When SrBi2O6 (P-31m) is measured, the volume is 15.77 Å³/atom (diffraction). SrBi2O6 (P-31m) was studied in first-order quasi-harmonic phonons in HSE06 (with r2SCAN's k-mesh correction), where its mode-averaged Gruneisen parameter ⟨γ⟩ from HSE06 at T = 300 K equals 0.81, its KR (300 K, HSE06) equals 70.8 GPa, its isobaric molar heat capacity at 300 K using the HSE06 hybrid functional equals 179.1 J/(mol K) and its mean atomic volume at 300 K from the HSE06 hybrid functional with lattice vibrations included equals 16.10 A^3/atom.